Computed values

MnFe2Pd3Ni3 (space group R32) | PBEsol+DMFT | calculated band gap 0.0 eV
Sc4FeCo3 (space group I4/mmm, no. 139) | PBEsol | formation energy -0.3 eV per atom
AgScSeS (space group R3m) | r²SCAN+rVV10 | net magnetic moment 0.0 μB per atom
MgGa2GeN4 (space group I-42m) | r2SCAN | hole mass (harmonic mean over directions) 0.556 m_e
HfMnRh2 (space group P4/mmm, no. 123) | r2SCAN (remark: metallic, and in good metals electrons carry most of the heat) | bulk over shear modulus 2.30 | longitudinal sound speed 5.04 km/s | transverse sound speed 2.65 km/s | mean sound speed 2.96 km/s | Debye temperature 353 K | minimum lattice thermal conductivity 0.92 W/(m K)
AlTi3N4 (space group Pm-3m) | r2SCAN | absorption of a small sphere in water (400 to 700 nm) 41 μm²/μm³ | absorption of a small sphere in water (700 to 1350 nm) 3.4 μm²/μm³
SrMgPtAg (space group R3m, no. 160) | r2SCAN | formation energy -0.6 eV per atom
Zn2Ga (space group I4/mmm, no. 139) | r2SCAN | nearest neighbours (Zn–Zn) 2.45 Å | nearest neighbours (Zn–Ga) 2.47 Å
CaMnTeO6 (space group P312, no. 149) | r²SCAN+U and HSE06 (remark: signs depend on the cell's orientation) | piezoelectric strain coefficient (d14) -1.1 pC/N | piezoelectric strain coefficient (d22) -1.8 pC/N
MnTi3Se6 (space group R-3, no. 148) | r2SCAN | elastic constant (C11) 119 GPa | elastic constant (C12) 28.0 GPa | elastic constant (C13) 24.3 GPa | elastic constant (C33) 75.4 GPa | elastic constant (C44) 31.8 GPa | elastic constant (C14) -0.9 GPa
C10H12Br7Mo3S8 (space group P-1) | r²SCAN+rVV10 | formation energy -0.2 eV per atom
(001) ScCoSi surface (space group Pnma, no. 62), Sc-terminated, with Si beneath | r2SCAN | moment within spheres of topmost atoms (Co) 1.05 μB
Ti2FeNiPd2Al2 (space group P-4m2) | r2SCAN | largest spin moment within a sphere 2.03 μB
SrTeO3 (space group P2_1/c, no. 14), at a temperature of 600 K | r2SCAN | lattice thermal conductivity (a) 0.93 W/(m K) | lattice thermal conductivity (b) 1.3 W/(m K) | lattice thermal conductivity (c) 1.2 W/(m K)
AgInS2 (space group R-3m) | HSE06 | lattice constant a 3.780 Å | lattice constant c 19.45 Å | density 5.935 g/cm³ | mean distance to the nearest neighbour 2.679 Å | shortest distance from S to its first shell of neighbours 2.637 Å | longest distance from S to its first shell of neighbours 2.805 Å [experiment: a = 3.772, c = 19.349 Å (293 K, synchrotron powder X-ray diffraction); AgInS2 (chalcopyrite, I-42d): density 5 g/cm³ (low-temperature form)]
La2IrPd3Si4 (space group P-4m2, no. 115) | r2SCAN | states at the Fermi level per eV per atom of its element (La 5d) 0.70 | states at the Fermi level per eV per atom of its element (La 4f) 0.076 | states at the Fermi level per eV per atom of its element (Ir 5d) 0.88 | states at the Fermi level per eV per atom of its element (Pd 4d) 0.25 | states at the Fermi level per eV per atom of its element (Si 3p) 0.36
Si1−xGex (x = 0.5)/Si heterojunction, coherently strained to (110)-oriented Si0.5Ge0.5 | HSE06 + spin-orbit coupling | electron barrier from the first layer into the second -0.300 eV | hole barrier from the first layer into the second 0.283 eV | calculated first layer's gap 0.991 eV | calculated second layer's gap 0.975 eV [experiment: the interface of Si with Si0.5Ge0.5: conduction band offset 30 meV (Si0.5Ge0.5's edge is the higher, film, strained, on unstrained Si (y = 0), error 60 meV, in situ x-ray photoemission), valence band offset 360 meV (Si0.5Ge0.5's edge is the higher, film, strained, on unstrained Si (y = 0), error 60 meV, in situ x-ray photoemission)]
Ag2In2Ga (space group C2/m, no. 12) | r2SCAN | permittivity at 633 nm (ε1) -26 | permittivity at 633 nm (ε2) 21
Ni4B3 on AlN(0001) | r2SCAN | interface energy 2.04 J/m²
Hf2AgAu3 (space group P4mm) | r2SCAN | nearest neighbours (Ag–Au) 2.86 Å | nearest neighbours (Hf–Au) 2.87 Å
Sr3Nb4O12 (space group Im-3, no. 204) | r2SCAN | bulk modulus 185 GPa
(001) Ca2Pt7AlP3 surface (space group I-4m2, no. 119), terminated by half a plane of Ca, with Pt beneath | r2SCAN | work function 3.4 eV
NdCoSi3 (space group I4mm), (001) surface, ending in Co over 2 Si | r2SCAN | work function 4.4 eV
SrMg2InGe (space group I4mm) | LAK | calculated band gap 0.0 eV